Within PBEsol, fluorite-type BaCl₂ is found to have a lowest optical phonon at the zone centre (negative if imaginary) of 130.7 cm⁻¹, a mean linear thermal expansion coefficient at 300 K of 21.89 10⁻⁶/K, a mean Grüneisen parameter at 300 K of 1.749, a heat capacity at constant pressure at 300 K of 74.97 J/(mol K) and an entropy at 298.15 K of 122.40 J/(mol K). Experimentally, BaCl2 (Pnma) has a heat capacity of 75.14 J/(mol K) and a standard entropy of 126 J/(mol K) (298.15 K). Hf₂ZrC₂N (space group I4mm) was studied in PET-OMAD-S (machine-learned potential), where its lowest optical phonon at the zone centre (negative if imaginary) equals 125.7 cm⁻¹, its mean linear thermal expansion coefficient at 300 K equals 6.256 10⁻⁶/K, its mean Grüneisen parameter at 300 K equals 1.679, its heat capacity at constant pressure at 300 K equals 115.50 J/(mol K) and its entropy at 298.15 K equals 120.18 J/(mol K). hcp Hf (space group P6₃/mmc) was studied in PBEsol, where its lowest optical phonon at the zone centre (negative if imaginary) equals 79.74 cm⁻¹, its mean linear thermal expansion coefficient at 300 K equals 6.415 10⁻⁶/K, its mean Grüneisen parameter at 300 K equals 1.149, its heat capacity at constant pressure at 300 K equals 25.18 J/(mol K) and its entropy at 298.15 K equals 44.94 J/(mol K). As measured, it has a linear thermal expansion coefficient of 5.9 10⁻⁶/K (α (hcp), 273 to 873 K, isotropic average), a Grüneisen parameter of 0.98, a heat capacity of 26.1 J/(mol K) (hcp, 293 K) and a standard entropy of 43.56 J/(mol K) (hcp, 298.15 K). hcp Mg (space group P6₃/mmc) (at 2 GPa) was studied in PBE, where its lowest optical phonon at the zone centre (negative if imaginary) equals 131.8 cm⁻¹, its mean linear thermal expansion coefficient at 300 K equals 19.53 10⁻⁶/K, its thermal expansion coefficient across the c axis at 300 K equals 17.92 10⁻⁶/K, its mean Grüneisen parameter at 300 K equals 1.435, its heat capacity at constant pressure at 300 K equals 24.19 J/(mol K) and its entropy at 298.15 K equals 30.38 J/(mol K). In the lab, Mg (P63/mmc) at ambient pressure shows a linear thermal expansion coefficient of 27.1 10⁻⁶/K (in the basal plane, 293 K), a Grüneisen parameter of 1.51 (298 K, from measured expansion, compressibility, heat capacity), a heat capacity of 25.3 J/(mol K) (273 to 373 K) and a standard entropy of 33 J/(mol K) (298 K). In the lab, Mg (cph, P63/mmc) at ambient pressure shows a linear thermal expansion coefficient of 26.1 10⁻⁶/K. Within PBEsol, C15 ZrMo2 (space group Fd-3m) is found to have a lowest optical phonon at the zone centre (negative if imaginary) of 170.4 cm⁻¹, a mean linear thermal expansion coefficient at 300 K of 5.025 10⁻⁶/K, a mean Grüneisen parameter at 300 K of 1.379, a heat capacity at constant pressure at 300 K of 71.88 J/(mol K) and an entropy at 298.15 K of 93.75 J/(mol K). Within PBEsol, full-Heusler ScAu₂Al is found to have a lowest optical phonon at the zone centre (negative if imaginary) of 68.78 cm⁻¹, a mean linear thermal expansion coefficient at 300 K of 15.10 10⁻⁶/K, a mean Grüneisen parameter at 300 K of 2.568, a heat capacity at constant pressure at 300 K of 99.68 J/(mol K) and an entropy at 298.15 K of 173.88 J/(mol K). rhombohedral AgSbTe₂ was studied in PBEsol, where its lowest optical phonon at the zone centre (negative if imaginary) equals 74.83 cm⁻¹, its mean linear thermal expansion coefficient at 300 K equals 19.30 10⁻⁶/K, its mean Grüneisen parameter at 300 K equals 2.314, its heat capacity at constant pressure at 300 K equals 103.04 J/(mol K) and its entropy at 298.15 K equals 197.16 J/(mol K). As measured, AgSbTe2 (Fm-3m) has a Grüneisen parameter of 2.05 and a standard entropy of 204.6 J/(mol K) (298 K, EMF). As measured, AgSbTe2 (disordered rock salt, Fm-3m) has a heat capacity of 105 J/(mol K) (ceramic, 295 K, differential scanning calorimetry). Within PET-OMAD-S (machine-learned potential), Ti₂Sn (space group P6₃/mmc) is found to have a lowest optical phonon at the zone centre (negative if imaginary) of 51.87 cm⁻¹, a mean linear thermal expansion coefficient at 300 K of 13.24 10⁻⁶/K, a thermal expansion coefficient across the c axis at 300 K of 11.26 10⁻⁶/K, a thermal expansion coefficient along the c axis at 300 K of 17.21 10⁻⁶/K, a mean Grüneisen parameter at 300 K of 2.067 and a heat capacity at constant pressure at 300 K of 71.49 J/(mol K).